{"compound": "ordered Zn0.75Cd0.25O", "space_group": "No. 221", "method": "rSCAN", "remark": "doubtful: it includes the strain energy of another functional's geometry", "formation energy [eV per atom]": -1.39}
{"compound": "ZnCoNiO4", "space_group": "No. 74", "method": "PBEsol", "remark": "doubtful: it includes the strain energy of another functional's geometry", "formation energy [eV per atom]": -1.18}
{"compound": "Li2H2SeO5", "space_group": "No. 4", "experiment": "formation enthalpy = -1420 kJ/mol (single crystal, 298.15 K, solution calorimetry)", "method": "PBE+D3(BJ)", "formation energy [eV per atom]": -1.38}
{"compound": "Y2CH2", "space_group": "No. 164", "method": "r2SCAN", "formation energy [eV per atom]": -0.68}
{"compound": "Pd3In", "space_group": "No. 221", "experiment": "Pd3In (I4/mmm): formation enthalpy = -212.6 kJ/mol (powder, 320 K, liquid-tin solution calorimetry)", "method": "r2SCAN", "formation energy [eV per atom]": -0.47}
{"compound": "CsMgPo3", "space_group": "No. 63", "method": "r²SCAN+rVV10", "formation energy [eV per atom]": -0.52}
{"compound": "Cr2GaN", "space_group": "No. 194", "method": "PBEsol", "formation energy [eV per atom]": -0.43}
{"compound": "Ca2Bi", "space_group": "No. 139", "method": "revTPSS", "formation energy [eV per atom]": -0.81}
{"compound": "ZrOSe", "space_group": "No. 156", "method": "r²SCAN+D4", "formation energy [eV per atom]": -2.46}
{"compound": "CaSnF6", "space_group": "No. 148", "method": "r2SCAN", "formation energy [eV per atom]": -3.32}
{"compound": "W3CrB2", "space_group": "Fmm2", "system": "no spin", "method": "r2SCAN", "formation energy [eV per atom]": -0.22}
{"compound": "Tl3CrO4", "space_group": "No. 42", "method": "r²SCAN+U", "formation energy [eV per atom]": -1.26}
{"compound": "ScSbSe2Te", "system": "sheet", "method": "MACE-MPA-0+D3(BJ) (machine-learned potential)", "formation energy [eV per atom]": -0.74}
{"compound": "NaNGeO", "space_group": "R3m", "method": "SCAN", "formation energy [eV per atom]": -0.29}
{"compound": "KDP", "space_group": "No. 8", "experiment": "KH2PO4 (I-42d): formation enthalpy = -1568.3 kJ/mol (298 K)", "method": "r²SCAN0", "formation energy [eV per atom]": -1.97}
{"compound": "LiInAlP2", "space_group": "No. 166", "method": "r2SCAN", "formation energy [eV per atom]": -0.57}